* Ti5W3In2 (P4/nmm, No. 129): r²SCAN (remark: the magnetic order is undecided) maximum local magnetic moment 0.41 Bohr magnetons, saturation magnetisation μ_0M_s 0.00 T, Fermi-level spin polarization magnitude 0.00 %, FM stabilisation energy against the most favourable competing order -1 meV per magnetic atom
* TaB (tantalum monoboride) (Fm-3m, No. 225): r²SCAN bulk modulus B_0 264 GPa [measured: TaB (Cmcm): bulk modulus 302 GPa (compression measurement)]
* ScHf4NbSi4 (P4/m, No. 83): r²SCAN DOS at E_F with SOC 0.70 per eV per atom, cohesive energy with SOC 6.13 eV/atom
* Heusler Ru2MnSi (Fm-3m): rVV10 spin moment per Mn atom 2.86 Bohr magnetons
* Cu3Ti(PO4)4 (Pm, No. 6): r²SCAN ⟨q_Bader⟩(Cu) 1.39 e, ⟨q_Bader⟩(Ti) 2.40 e, ⟨q_Bader⟩(P) 3.88 e, ⟨q_Bader⟩(O) -1.38 e
* Ca3Mg2Au2P4 (P-3m1): r²SCAN elastic stiffness constant C11 154 GPa, elastic stiffness constant C12 65.5 GPa, elastic stiffness constant C13 30.0 GPa, elastic stiffness constant C33 103 GPa, elastic stiffness constant C44 36.9 GPa, elastic stiffness constant C14 0.3 GPa
* BaYCuSe3 (Cmcm, No. 63), Mg(Y) center, in the growth environment that most promotes this defect: r²SCAN+rVV10 with HSE06 band edges E_form (E_F at midgap) -0.02 eV
* Ti4V3Mn5 (Amm2, No. 38), (113) surface: r²SCAN E_surf 2.35 J m-2
* CoGaAlO4 (P4122): r²SCAN+U average Bader volume per Co atom 8.6 Å³, average Bader volume per Ga atom 6.7 Å³, average Bader volume per Al atom 3.8 Å³, average Bader volume per O atom 12.5 Å³
* Lu2NCl3 (C2/m, No. 12): r²SCAN+rVV10 closest Lu–N contact distance 2.17 angstrom, closest Lu–Cl contact distance 2.68 angstrom
* Y2Ag2Te3Se (Cm, No. 8): r²SCAN+SOC (remark: The undoped crystal's own electrons and holes change the coefficient by 10 μV/K or more up to 10¹⁸ per cm³ at 900 K, and the second set's often at heavier doping and lower temperature too. Those values hang on the gap, and on giving electrons and holes the same relaxation time. r2SCAN usually makes a gap too narrow. HSE06 gives these bands a gap of 1.23 eV) Seebeck coefficient S (undoped, DOS scattering, 600 K) 546 μV/K, Seebeck coefficient S (undoped, DOS scattering, 900 K) 346 μV/K
* Cu2ZnGeTeS3 (Cm, No. 8): HSE06 computed smallest valence-to-conduction band separation at the same k-point 1.13 eV, computed band gap including spin-orbit coupling 1.11 eV, computed min. direct gap (incl. SOC) 1.11 eV